{"formula": "Mn3PdPt4", "sg": "Cmmm", "xc": "DFT-r2SCAN", "Mn–Pt nearest-neighbor distance [angstrom]": 2.68, "Mn–Pd nearest-neighbor distance [angstrom]": 2.72}
{"formula": "Gd2SnI2", "sg": "P-3m1", "xc": "r2SCAN+rVV10", "Weiss temperature θ_W [K]": -88}
{"formula": "AuGaO2 (01-12)", "sg": "R-3m", "case": "terminated by O over AuGa", "xc": "DFT-r2SCAN", "shift of the outer O atoms toward the vacuum, relative to the slab midplane [angstrom]": -0.05}
{"formula": "SrLa2F8", "sg": "Cm", "case": "holes in the valence band", "xc": "r2SCAN with spin–orbit coupling", "thermoelectric power at 600 K and a carrier density of 1e+18 cm⁻³ [μV K⁻¹]": 790, "thermoelectric power at 600 K and a carrier density of 1e+19 cm⁻³ [μV K⁻¹]": 592, "thermoelectric power at 600 K and a carrier density of 1e+20 cm⁻³ [μV K⁻¹]": 394, "thermoelectric power at 600 K and a carrier density of 1e+21 cm⁻³ [μV K⁻¹]": 201}
{"formula": "BaPbZn2Sb2F2", "sg": "P4mm", "case": "superlattice with a 1 + 1 repeat", "xc": "DFT-r2SCAN", "atomic volume [Å³/atom]": 23.2}
{"formula": "CoWO3F2", "sg": "Cmcm", "xc": "r2SCAN+U", "total magnetic moment per atom [μ_B/atom]": 0.00}
{"formula": "RbNaCdTe2", "sg": "P2/m", "xc": "MACE-MPA-0 (machine-learned potential)", "atomic volume [Å³/atom]": 37.9}
{"formula": "orpiment (arsenious sulfide)", "xc": "AM05", "remark": "it relaxed far from the starting structure", "atomic volume [Å³/atom]": 39.6, "measured": "volume = 23.38 Å³/atom (diffraction)"}
{"formula": "RbLiH2Br2Cl2", "sg": "C2", "case": "C2 atomic arrangement with 44% mixed pairs", "xc": "DFT-r2SCAN", "atomic volume [Å³/atom]": 25.5}
{"formula": "SrLaIn2", "sg": "Pmmm", "xc": "DFT-r2SCAN", "reflectance at 450 nm [%]": 55, "reflectance at 550 nm [%]": 61, "reflectance at 633 nm [%]": 59, "reflectance at 650 nm [%]": 59}
{"formula": "Fe5ZnGa2", "sg": "I4/mmm", "xc": "DFT-r2SCAN", "local magnetic moment on Zn [μ_B]": -0.06, "local magnetic moment on Ga [μ_B]": -0.14}
{"formula": "Ag4Au3", "sg": "Immm", "xc": "DFT-r2SCAN", "average Bader charge of Ag [e]": 0.18, "average Bader charge of Au [e]": -0.24}